{"formula": "YB4", "sg": "P4/mbm", "xc": "r²SCAN", "pressure coefficient of the highest-frequency mode [cm-1/GPa]": 8.9, "Gruneisen parameter of the highest phonon mode": 1.32, "smallest Gruneisen parameter of phonon modes at 50 cm-1 and above": 0.37, "K [GPa]": 183, "experiment": "bulk modulus = 185 GPa (powder, high-pressure X-ray diffraction)"}
{"formula": "MgAlO(PO4)", "sg": "P21/c", "xc": "r²SCAN", "pressure coefficient of the highest-frequency mode [cm-1/GPa]": 2.8, "Gruneisen parameter of the highest phonon mode": 0.22, "smallest Gruneisen parameter of phonon modes at 50 cm-1 and above": -3.9, "K [GPa]": 90}
{"formula": "Ba3CaIrO6", "sg": "R-3c", "xc": "r²SCAN", "pressure coefficient of the highest-frequency mode [cm-1/GPa]": 5.1, "Gruneisen parameter of the highest phonon mode": 0.91, "smallest Gruneisen parameter of phonon modes at 50 cm-1 and above": 0.6, "K [GPa]": 104}
{"formula": "YB2C2", "sg": "P4/mbm", "xc": "r²SCAN", "pressure coefficient of the highest-frequency mode [cm-1/GPa]": 6.3, "Gruneisen parameter of the highest phonon mode": 0.76, "smallest Gruneisen parameter of phonon modes at 50 cm-1 and above": 0.06, "K [GPa]": 162, "experiment": "bulk modulus = 116 GPa (polycrystal)"}
{"formula": "Sr₂Hf₇O₁₆", "sg": "R3̄", "xc": "r²SCAN", "pressure coefficient of the highest-frequency mode [cm-1/GPa]": 4.9, "Gruneisen parameter of the highest phonon mode": 1.23, "smallest Gruneisen parameter of phonon modes at 50 cm-1 and above": 0.9, "K [GPa]": 198}
{"formula": "NbRhSb", "sg": "F-43m", "xc": "r²SCAN", "pressure coefficient of the highest-frequency mode [cm-1/GPa]": 2.8, "Gruneisen parameter of the highest phonon mode": 2.21, "smallest Gruneisen parameter of phonon modes at 50 cm-1 and above": 2.01, "K [GPa]": 163}